Calculated properties

formula & symmetry & system & method & volume [Å³/atom] & experiment \\
\hline
NbW8 & I4/mmm & - & r2SCAN & 16.1 & - \\
Pr4Mg7Ge6 & C2/m & - & r2SCAN & 23.2 & - \\
Rb2TiWN4 & I-4 & (001) plane strained biaxially by -1% & PBEsol & 18.1 & - \\
TiCuB & Cmcm & - & HSE06 & 10.8 & - \\
Mo4Al17 & C2/c & - & r2SCAN & 15.2 & - \\
Hf4Co3Al16 & P4/mmm & - & r2SCAN & 15.9 & - \\
CaInSe2 & Fd-3m & - & r2SCAN+rVV10 & 25.9 & - \\
MnCu & Pmma & periodic 2/2 multilayer & PET-OMat-S (machine-learned potential) & 11.6 & - \\
ceria (CeO2) & - & (110) plane strained biaxially by -1.5% & SevenNet-l3i5 (machine-learned potential) & 13.4 & unstrained CeO2 (Fm-3m): volume = 13.20 Å³/atom (diffraction) \\
SnGe4Si7 & P3m1 & - & PBEsol & 22.0 & - \\
RbNaCN2 & P2/c & - & r2SCAN & 17.3 & - \\
La3BO3N2 & Pnma & - & r2SCAN & 14.4 & - \\
Al2Ga2Sb3P & Cmm2 & - & rev-vdW-DF2 & 27.1 & - \\
Ta2CrRh & P4/mmm & - & r2SCAN & 15.2 & - \\
La2MgMnO6 & P21/c & - & r2SCAN+U & 11.7 & - \\
LiZn2GaS4 & I-42m & (100) plane strained biaxially by -2.4% & r2SCAN & 19.2 & - \\
SrCaPb2S4 & Imma & - & MACE-MPA-0 (machine-learned potential) & 26.5 & - \\
Zn12ZrGe5O24 & P1 & - & r2SCANh & 13.4 & - \\
Sc4Bi3Se & Cmmm & under 4.5 GPa & r2SCAN & 24.1 & - \\
ZrO2 & P42/nmc & uniaxial [100] strain of +2% & PBEsol & 11.2 & unstrained ZrO2 (P42/nmc): volume = 11.16 Å³/atom (diffraction) \\
Mg2Cd2ZnTe5 & Imm2 & - & vdW-DF-cx & 32.9 & - \\
Sr5Ca3MnFe7O24 & Cm & - & r2SCAN+U & 11.1 & - \\
Pb3Zn2SeTe4 & R3m & - & PBEsol & 27.8 & - \\
C11b Ti2Pd & - & uniaxial [100] strain of -0.75% & PET-OMAD-S (machine-learned potential) & 15.5 & unstrained Ti2Pd (I4/mmm): volume = 16.00 Å³/atom (diffraction) \\
α-Ga2O3 & R-3c & (10-10) plane strained biaxially by -2.4% & HSE06 & 9.4 & unstrained Ga2O3 (C2/m): volume = 10.44 Å³/atom (273 K, diffraction) \\
CdSe & P21/m & under 1.5 GPa & PBEsol & 26.9 & CdSe (P63mc) at ambient pressure: volume = 28.05 Å³/atom (diffraction) \\
K2FeC4O4 & Fddd & - & r2SCAN & 16.7 & volume = 16.80 Å³/atom (diffraction) \\
MgPd3Sb2 & C2/m & - & r2SCAN & 19.2 & - \\
LiOH & P4/nmm & - & PBE0 & 9.4 & volume = 9.08 Å³/atom (diffraction) \\
KTlHg2F8 & P2/m & - & r2SCAN & 15.4 & - \\
TlAsTe2 & R3m & - & PBEsol & 29.6 & - \\
C12H22N2O2S2 & P-1 & - & r2SCAN+rVV10 & 8.4 & volume = 8.96 Å³/atom (173 K, diffraction) \\